r2SCAN meta-GGA predicts that HfZr2NiAu2Al3 [Amm2] has a calculated E_g (with SOC) of 0.00 eV.
r2SCAN meta-GGA gives TiMnH [R3] a density ρ of 5.22 g/cc, a cohesive energy (E_coh) of 3.63 eV per atom and a total DOS at the Fermi energy of 0.28 per eV per atom.
r2SCAN meta-GGA gives orthorhombic Au2Cu6Pd4Y (100) [Immm] a work function Φ of 4.40 eV.
r2SCAN meta-GGA gives tetragonal AgLa3N3 [P4/mmm] a calculated energy band gap of 0.00 eV.
r2SCAN+rVV10 gives hexagonal ordered InTe0.5Se0.5 [P-6m2] (at 300 K) a phonon frequency below which 50% of the heat is carried of 36 cm^-1 and a phonon frequency below which 90% of the heat is carried of 68 cm^-1.
rev-vdW-DF2 gives a 2D sheet of BiHfTe (two layers, turned 180°, Te over Bi) (remark: doubtful) a work function Φ of 4.77 eV.
r2SCAN meta-GGA predicts that CaNi6Ge4 [P-6m2] has a colour parameter L* of 78, a CIELAB red-green coordinate a* of 0.00, a b* value of 10 and a C* of 10.
r2SCAN meta-GGA predicts that tetragonal AlPt2SbZr2 [I-42d] has a bulk modulus divided by modulus of rigidity of 2.14, a v_l of 4.94 km/s, a transverse acoustic velocity of 2.65 km/s, an average speed of sound of 2.96 km/s, a Debye temperature θ_D of 320 K and a minimum lattice thermal conductivity of 0.75 W/(m K).
r2SCAN meta-GGA gives Ta4W5 [P-3m1] a G of 89.7 GPa, a Young's modulus of 242 GPa, a Poisson's coefficient ν of 0.35, a density ρ of 18.2 g/cc, a bulk modulus −V(∂P/∂V) of 264 GPa and an A_U of 0.28.
r2SCAN meta-GGA gives trigonal Br6CaLaNa [P3] (remark: without LO-TO splitting) an ω_max(Γ) of 149 cm^-1.
r2SCAN+rVV10 predicts that KNaTiS3 [Cmcm] has a mean Bader basin volume V_Bader of K of 24.5 Å³, a mean Bader basin volume V_Bader of Na of 9.1 Å³, a mean Bader basin volume V_Bader of Ti of 9.5 Å³ and a mean Bader basin volume V_Bader of S of 36.3 Å³.
r2SCAN+rVV10 predicts that the tetragonal Ag4SiO4(111)/triclinic HfZrO4(101) [baddeleyite (-101)] interface has a work of separation of 1.41 J/m^2, a shortest interatomic distance across the interface of 2.02 angstrom and an interfacial dipole of -0.21 eV.
r2SCAN meta-GGA gives 6-manganese tetraphosphide an electron DOS mass m_de of 3.5 m_e, an effective conduction band density of states (300 K) of 1.7e+20 per cm³, an energy separation between the two lowest conduction bands of 0.07 eV, a hole effective mass of 1.6 m_e, a m*_DOS,h of 1.6 m_e and a valence band effective density of states N_v at 300 K of 4.9e+19 per cm³.
r2SCAN meta-GGA predicts that orthorhombic La5Si2Sn2 [Cmce] has a DOS at the Fermi level (SOC included) of 0.34 per eV per atom.
DFT (PBEsol) predicts that rhombohedral barium metatitanate [R3m] (remark: without LO-TO splitting) has an ω_max(Γ) of 517 cm^-1. In experiments on it, the highest zone-centre phonon is 522 cm⁻¹ (single crystal, Raman scattering).
r2SCAN meta-GGA predicts that trigonal NiO6Pt2 (10-11) [P-31m] (O-terminated, with O and Pt beneath) has a perpendicular relaxation of the outermost oxygen atoms away from the slab's central plane of -0.02 angstrom.
r2SCAN+U and HSE06 predicts that ScVF7 [Cmcm] (remark: has imaginary modes) has an electronic dielectric constant of 2.49, a refractive index n of 1.58, a birefringence δ of 0.029, a sub-bandgap reflectance of 0.050, an α_el of 9.05 Å³ per formula unit and a highest LO frequency of the IR-active modes of 802 cm^-1.
r2SCAN meta-GGA predicts that tetragonal Mo4Rh5Zn [P4/mmm] has a DOS(E_F) of 0.50 per eV per atom.
r2SCAN meta-GGA predicts that Ni6GeSb [Pmm2] has a plasma frequency of 4.86 eV, a r.m.s. Fermi speed of 4.12 ×10⁵ m/s, a resistivity–mean free path product (ρλ) of 8.91 ×10⁻¹⁶ Ω m², a minimum plasma energy ħω_p of 4.07 eV, a maximum plasma frequency of 5.49 eV and a figure of merit ρλ along the optimal transport axis of 6.93 ×10⁻¹⁶ Ω m².
r2SCAN+DMFT at 600 K with a fixed double counting gives trigonal Co3LiMgSn3 [P-3m1] (double counting: fixed, bands: r2scan, kelvin: 600) a minimum of the magnetic-ion character at the VBM and at the CBM (DMFT, 0 if gapless or if the gap is set by a wide band) of 0.00 %.
r2SCAN+rVV10 predicts that amorphous (In2O3)0.481(GeO2)0.326(ZnO)0.193 (remark: a learned potential made the glass; this method failed its lab check; its conductivities tend to be low) has a thermal conductivity (Allen-Feldman, 300 K) of 0.729 W/(m K) and a thermal diffusivity (300 K) of 0.296 mm²/s.
r2SCAN meta-GGA predicts that Sc3Ni7Si4 [C2/m] has a DOS(E_F) of 0.57 per eV per atom.
r2SCAN+rVV10 with HSE06 band edges predicts that the L12 Ni3Si(111)/rhombohedral NaBiO3(0001) contact (remark: this method failed a lab check: a barrier's change between two metals on one substrate) has an E_c − E_F at the interface of -0.373 eV and an E_F − E_v at the interface of 3.01 eV.
r2SCAN+rVV10 predicts that triclinic C12H32CuLi2O18 [P1] has a hole effective mass at 23° from the normal to the ac plane of 10 m_e and a hole effective mass at 5° from the a axis of 44 m_e.